First-principles data

We ran r2SCAN meta-GGA on tetragonal Y4ScSe4 (yttrium scandium selenide) (I4/m) and found that its d ln μ/d ln V of the magnetic moment μ is 1.36 and its B is 73.8 GPa.
When Al on Sn's site in Be2SnSiAs4 (I-4) (in the growth that favours it most) is calculated with r2SCAN with HSE06 band edges, the ΔEf(q = 0) with the Fermi energy at the VBM is 0.47 eV and the ΔEf(q = -1) with the Fermi energy at the VBM is 0.50 eV.
When tetragonal Sc4CoIn3 intermetallic (P4/mmm) is calculated with r2SCAN meta-GGA, the atomic volume is 21 A^3/atom.
We ran r2SCAN meta-GGA on tetragonal MgNi5Sb (magnesium nickel antimonide) (P4/mmm) and found that its 3d-projected electron count per Ni site in the occupied bands is 9.0, its centroid of the occupied Ni 3d PDOS (EF = 0) is -1.74 eV, its 5s-projected electron count per Sb site in the occupied bands is 1.6, its centroid of the occupied Sb 5s PDOS (EF = 0) is -10.27 eV, its 5p-projected electron count per Sb site in the occupied bands is 3.6 and its centroid of the occupied Sb 5p PDOS (EF = 0) is -4.17 eV.
We ran rVV10 on 1T-SnSe2 (remark: doubtful: it relaxed to a cell whose proportions differ from the given one's by over 8%) and found that its atomic volume is 27 A^3/atom. In experiments on it, the volume is 25.73 Å³/atom (diffraction).
We ran r2SCAN meta-GGA on the (01-12) surface of 51R-SiC (R3m) (ending in half a plane of Si2C2 over Si2C2 and Si3C3) and found that its work function Φ is 4.9 eV. As measured, SiC (alpha, P63mc) has a work function of 4.6 eV (300 K).
When monoclinic Ca2PtPuO6 (calcium platinum plutonium oxide) (C2/m) is calculated with r2SCAN meta-GGA, the effective electron mass at 6° to the a direction is 10 m_0, the conduction-band effective mass along b is 11 m_0 and the electron effective mass me* at 6° from the (001) normal is 33 m_0.
When the (11-20) surface plane of hexagonal Nb3AsTe3 (P6_3/m) (terminated by Te over Nb, NbTe (out of NbTe2) and NbTe2) is calculated with r2SCAN meta-GGA, the work function Φ is 3.6 eV.
When La2AgBi4 (P-4m2) is calculated with r2SCAN+rVV10, the unscreened free-carrier plasma energy ħω_p is 4.60 eV, the minimum Drude plasma frequency over polarization directions is 2.27 eV, the energy of the lowest plasmon mode is 12.59 eV, the opaque-surface solar absorptance α_sol is 44 %, the visible light transmittance of a 10 nm film is 34 % and the width of the hyperbolic region is 0.00 eV.
We ran HSE06 hybrid DFT on substitutional boron on the silicon site in amorphous Hf18.18Si18.18O45.45N18.18 (remark: this method missed its lab check in oxides; a learned potential made the glass; only 2 of 6 sites gave a value) and found that its standard deviation over sites of the vertical charge transition level above the VBM, charge -1 to 0 is 0.22 eV.
When holes in BaSeO4 (Pnma) is calculated with HSE06+SOC (remark: The holes are so heavy that they may hop rather than move in bands, which the calculation assumes), the largest ratio of power factor to scattering time at room temperature is 11 ×10¹⁰ W/(m K² s), the largest ratio of power factor to scattering time at 600 K is 13 ×10¹⁰ W/(m K² s) and the largest ratio of power factor to scattering time at 900 K is 13 ×10¹⁰ W/(m K² s).
When LaPt3As (I4mm) is calculated with r2SCAN meta-GGA, the magnitude of e²qQ/h at the As site is 11.2 MHz and the max. NQR freq. (As) is 5.60 MHz.
We ran r2SCAN meta-GGA on Nb2Si (P-62m) and found that its compression modulus is 194 GPa.
When Ca3PdCu (R3) is calculated with r2SCAN meta-GGA, the elastic shear modulus is 16 GPa and the Young modulus is 42 GPa.
When Ca2ScGaSe5 (Cmc21) is calculated with r2SCAN meta-GGA, the atomic volume is 24 A^3/atom.
We ran HSE06+SOC on the GaSb/Hg0.25Cd0.75Se interface grown on GaSb(110) (remark: this method failed a lab check: barrier for electrons) and found that its conduction band offset (Hg0.25Cd0.75Se relative to GaSb) is -0.928 eV.